Calculations on Nb2VC2 (C2/m) with DFT (r2SCAN) yield a bulk modulus of 235 GPa.
With DFT (r2SCAN), we obtain for SrCa2PbSe3S (P4/mmm) a bulk modulus of 51 GPa.
Calculations on Y3Ga5O12 (Ia-3d) with vdW-DF3-opt2 yield a bulk modulus of 165 GPa. Measurements on it find a bulk modulus of 175 GPa (garnet, single crystal, from measured elastic constants, Brillouin scattering).
With r2SCAN+rVV10, we obtain for ottemannite Sn2S3 a bulk modulus of 30 GPa.
Calculations on Fe4O5 (Cmcm) with DFT (r2SCAN) yield a bulk modulus of 204 GPa. Experiment gives Fe4O5 (Cmcm) a bulk modulus of 201 GPa (high-pressure Fe4O5, powder, 300 K, synchrotron XRD in diamond-anvil cell).
Calculations on La3Mg3Pd2Au (P-62m) with DFT (r2SCAN) yield a bulk modulus of 63 GPa.
Calculations on Hf3NiCu2Al3 (P-62m) with DFT (r2SCAN) yield a bulk modulus of 148 GPa.
With DFT (r2SCAN), we obtain for Y3Cu2Ga3 (Cmcm) a bulk modulus of 83 GPa.
Calculations on TaMo2C2 (C2/m) with DFT-PBEsol yield a bulk modulus of 305 GPa.
With DFT (r2SCAN), we obtain for Cu2Ga2Te3Se (C2) a bulk modulus of 58 GPa.
With PET-OMAD-S (machine-learned potential), we obtain for Hf2GaZn3 (R-3m) a bulk modulus of 120 GPa.
With r2SCAN+rVV10, we obtain for ZnInGaTeSe3 (P1) a bulk modulus of 39 GPa.